Tables give the electron affinity of tantalum as 0.33 eV.

The element tungsten has an electron affinity of 0.82 eV.

Rhenium's electron affinity is 0.060 eV.

In the gas phase, osmium has an electron affinity of 1.08 eV as a free atom.

The electron affinity of the iridium atom is 1.56 eV.

In the gas phase, platinum has an electron affinity of 2.13 eV as a free atom.